Computed values

CsNa3CdTe3 (Pmm2)
functional: HSEsol
net spin moment: 0.0 μB/atom

K2InGaTe4 (I-42m)
functional: r2SCAN+rVV10
theoretical density: 4.90 g/cm^3
atomization energy per atom: 3.05 eV per atom

1T-Se₂Sn (P-3m1, trigonal)
functional: r2SCAN+rVV10
m*_DOS,e: 1.26 m_0
effective electron mass m_n* in the direction of lowest mass: 0.31 m_0
m*_e along the heaviest axis: 0.49 m_0
energy separation to the next conduction band at the CBM: 3.75 eV
hole density-of-states effective mass: 4.92 m_0
hole effective mass in the lightest direction: 0.64 m_0
measured: electron mass 2.9 m_e (trigonal, density-of-states)

wurtzite CdTe (P6₃mc, hexagonal)
functional: DFT (PBE)
atomic volume: 36 Å^3/atom
measured: CdTe (F-43m): volume 34.01 Å³/atom (diffraction)

Na2NiO2 (Cmc21)
functional: r2SCAN meta-GGA
theoretical density: 3.90 g/cm^3
energy relative to competing phases: -39 meV per atom
atomization energy per atom: 3.88 eV per atom

TiMoP2 (Imm2)
functional: SevenNet-l3i5 (machine-learned potential)
atomic volume: 15 Å^3/atom

antiperovskite CInTi₃ (Pm-3m, cubic)
functional: isotropic Eliashberg theory in PBEsol
isotropic Eliashberg T_c: 0.0 K

cubic Cl₆K₂LiTl (Fm-3m, cubic)
functional: an optimally tuned hybrid (PBE-based)
optimally tuned short-range exact-exchange fraction: 40.6 %
WF spread Ω for the orbital used to tune the hybrid: 1.36 Å²

tetragonal Co₂LiS₂ (P4mm, tetragonal)
functional: r2SCAN meta-GGA
atomic volume: 16 Å^3/atom

NiCuAl (P3m1)
functional: DFT (PBEsol)
elastic-constant Debye temperature T_D: 428.6 K

rhombohedral ordered In₀.₅GaAl₀.₅O₃ (R3, rhombohedral)
functional: r2SCAN meta-GGA
calculated E_g^dir: 3.549 eV

monoclinic LaO₄P (P2₁/c, monoclinic)
functional: r2SCAN meta-GGA
net spin moment: 0.0 μB/atom

cubic Na₃PaTe₄ (I-43m, cubic)
functional: r2SCAN+rVV10
min. optical phonon freq.: 38 cm⁻¹
highest Γ-point phonon frequency including LO–TO splitting: 177 cm⁻¹
frequency ω for in-phase motion of sodium and its periodic copies: 121 cm⁻¹

cubic In (Im-3m, cubic)
functional: DFT (PBE)
electronic DOS in a window of about ±0.4 eV centered on the Fermi energy: 0.479 states/eV per atom

cubic ordered Cd₀.₂₅Hg₀.₇₅S (P-43m, cubic)
functional: DFT (PBEsol)
theoretical density: 6.897 g/cm^3
mean nearest-neighbour distance: 2.537 Å
cell parameter a: 5.875 Å
mean separation ⟨d⟩ between mercury and its 4 closest neighbors: 2.549 Å
mean separation ⟨d⟩ between cadmium and its 4 closest neighbors: 2.530 Å

tetragonal AlGeLa (P4/nmm, tetragonal)
functional: PW91
electronic DOS in a window of about ±0.2 eV centered on the Fermi energy: 0.729 states/eV per atom

Zn2STe (R3m), +0.75% biaxial strain in the (0001) plane
functional: DFT (PBEsol)
Hill-averaged shear modulus G_H: 27.25 GPa
modulus of elasticity (Hill average): 70.69 GPa
elastic stiffness coefficient c11: 98.60 GPa
elastic stiffness coefficient c12: 37.02 GPa
elastic stiffness coefficient c13: 34.75 GPa

antifluorite Rb₂S, +2.25% uniaxial strain along [001]
functional: rSCAN
calculated electronic band gap: 2.2 eV

orthorhombic ordered InSe₀.₅S₀.₅ (Pmn2₁, orthorhombic)
functional: SevenNet-0 (machine-learned potential)
Hill-averaged shear modulus G_H: 10.58 GPa
modulus of elasticity (Hill average): 27.68 GPa
ν (Hill average): 0.308
longitudinal wave velocity of the polycrystalline aggregate: 2.696 km s⁻¹
S-wave velocity of the polycrystalline material: 1.419 km s⁻¹
elastic-constant Debye temperature T_D: 157.6 K

cubic CdF₃Tl (Pm-3m, cubic)
functional: rev-vdW-DF2
net spin moment: 0.0 μB/atom

orthorhombic La₃Ni (Pnma, orthorhombic)
functional: DFT (PBE)
theoretical density: 6.50 g/cm^3
energy relative to competing phases: 2 meV per atom
atomization energy per atom: 4.55 eV per atom
density of states at the Fermi energy: 1.16 per eV per atom

tetragonal InN₃Sc₂ (I4/mmm, tetragonal), -0.75% biaxial strain in the (001) plane
functional: r2SCAN+rVV10
remark: doubtful
reciprocal of the direction-averaged inverse hole effective mass: 0.483 m_0

hexagonal K₂O (P-62m, hexagonal)
functional: r2SCAN meta-GGA
ε_∞ (r2SCAN): 3.05

rhombohedral GeTe, -1.6% biaxial strain in the (0001) plane
functional: DFT (PBEsol)
elastic stiffness coefficient c33: 56.24 GPa
elastic stiffness coefficient c44: 48.50 GPa
strain energy: 4.418 meV per atom
average of the two in-plane principal stresses (tension taken as positive): -1.703 GPa
ν (Hill average): 0.192
longitudinal wave velocity of the polycrystalline aggregate: 3.825 km s⁻¹
measured: unstrained GeTe (R3m): longitudinal speed of sound 3437 m/s; unstrained GeTe (rhombohedral, R3m): Poisson's ratio 0.25 (ceramic, 300 K, derived from ultrasonic sound velocities)

trigonal B₂NP (P-3m1, trigonal)
functional: PET-OMat-S (machine-learned potential)
lowest zone-center optical phonon frequency (negative if imaginary): -609.7 cm⁻¹

orthorhombic B₂CoCr₃ (Fmm2, orthorhombic)
functional: r2SCAN meta-GGA
compression modulus: 221 GPa

tetragonal HgTi₂Zr (P4₂/mmc, tetragonal)
functional: DFT (PBEsol)
calculated electronic band gap: 0.0 eV

monoclinic Li₂NiO₃ (C2/m, monoclinic)
functional: Boltzmann equation in r2SCAN+U
Tr(κ_ph)/3 at 300 K from the phonon Boltzmann equation at the r2SCAN+U level: 12.37 W/m-K
coherence fraction κ_C/κ_L at 300 K (r2SCAN+U, BTE): 5 %

Zr2HS3Br3 (P1)
functional: r2SCAN+rVV10
atomic volume: 26 Å^3/atom

wurtzite CdSe (P63mc), -3% biaxial strain in the (0001) plane, other dimensions held
functional: PBE+D3(BJ)
electron band mass: 0.07 m_0
measured: unstrained CdSe (wurtzite, P63mc): electron mass 0.13 m_e (300 K)

trigonal C₃Pt₂Si₃Sn₂ (P3m1, trigonal)
functional: optB86b-vdW
calculated electronic band gap: 0.0 eV

cubic Cl₃CsTl (Fm-3m, cubic), gap: HSE06, wavelength: 1064, thickness: 500
functional: r2SCAN+rVV10 with independent particles and HSE06's gap, at 1064 nm
n at 1064 nm (for ħω < direct E_g): 2.17
refractive-index anisotropy Δn at 1064 nm (when below the direct energy gap): 0.000